Formula, Symmetry, Case, Method, Result, observed
K10Pd5Cl24, P4mm, -, HSEsol, "calculated smallest direct band-gap energy Eg,dir 1.74 eV; ρ_calc 2.76 g/cc; energy relative to competing phases 7 meV/atom", -
KBaInP2, #46, -, PBE, magnetic moment per atom 0.00 μ_B/atom, -
Ba2PaSbO6, R3, -, r2SCAN, ρ_calc 7.03 g/cc; energy relative to competing phases 132 meV/atom; energy of cohesion 5.93 eV atom⁻¹, -
PbSb2Te4, -, "sheet, two layers, turned 180°, Te over Sb", rev-vdW-DF2, calculated Eg^dir 0.447 eV, -
FeRh3, P63/mmc, -, r2SCAN, magnetic moment per atom 0.00 μ_B/atom, -
BeZnTe2, P-4m2, -, PBE, mixing enthalpy with respect to F-43m ZnTe and F-43m BeTe 22.07 meV/atom, -
WMoF6, #123, -, r2SCAN+U, ρ_calc 4.67 g/cc; energy relative to competing phases 29 meV/atom, -
RbNbS3, Cmc21, -, r2SCAN+rVV10, heat of formation -1.29 eV atom⁻¹, -
PdBi2, #205, -, r2SCAN, volume per atom 25.9 Å3/atom, PdBi2 (I4/mmm): volume = 24.46 Å³/atom (diffraction)
La2ZnO4, #139, -, HSE06, calculated E_gap 2.13 eV, -
YAB (YAl3(BO3)4), R32, temperature: 300, "Boltzmann equation in PET-MAD, on a structure that the potential relaxed and DFT didn't", "ratio of coherences' conductivity κC to total lattice thermal conductivity at 300 K (Boltzmann equation, machine-learned force field) 7 %; relative weight of the four-phonon channel in the scattering of phonons that carry heat, from MLIP-based Boltzmann transport at 300 K 7 %; phonon mean free path at 50% cumulative lattice thermal conductivity at 300 K (BTE, machine-learning potential) 17.1 nm; 300 K lattice thermal conductivity (LTC) along a from the Peierls–Boltzmann equation using a machine-learned potential 8.15 W m⁻¹ K⁻¹; BTE-calculated LTC along the b axis at 300 K using a machine-learning force field (MLFF) 8.15 W m⁻¹ K⁻¹; lattice contribution to the c-axis thermal conductivity at 300 K from Boltzmann transport theory with a machine learning potential (MLP) 10.06 W m⁻¹ K⁻¹", "thermal conductivity = 11.591 W/(m K) (single crystal, along c)"
Fe2IrZn, #123, -, r2SCAN, maximum atomic magnetic moment μ_max 3.06 Bohr magnetons; Js 0.00 T; absolute spin polarisation at the Fermi level 0.0 %; magnetic energy difference ΔE = E_other − EFM (lowest-energy other order) -92 meV per magnetic atom, -